{"compound": "sigma-Ni₂P₂O₇", "method": "r2SCAN+U", "ΘCW [K]": -11}
{"compound": "triclinic MnP₂O₇", "space_group": "P-1, #2", "method": "r2SCAN+U", "remark": "Some of its fitted couplings may be false, so none of these values can be relied on", "ΘCW [K]": -8.4}
{"compound": "monoclinic LiFe₃Cl₈", "space_group": "C2/m, #12", "method": "r2SCAN+U+rVV10", "ΘCW [K]": 23}
{"compound": "hexagonal KCrO₂", "space_group": "P6₃/mmc, #194", "measured": "KCrO2 (R-3m): Curie-Weiss temperature -220 K (from the magnetic susceptibility)", "method": "r2SCAN+U", "ΘCW [K]": -21}
{"compound": "triclinic FeCrF₅", "space_group": "P-1, #2", "method": "r2SCAN+U", "ΘCW [K]": -63}
{"compound": "MnGaF5", "space_group": "C2/c", "method": "r2SCAN+U", "ΘCW [K]": -15}
{"compound": "monoclinic MnAsO₄·H₂O", "space_group": "C2/c, #15", "method": "r2SCAN+U", "ΘCW [K]": -11}
{"compound": "monoclinic CoMnO₃", "space_group": "C2/m, #12", "method": "r2SCAN", "ΘCW [K]": -440}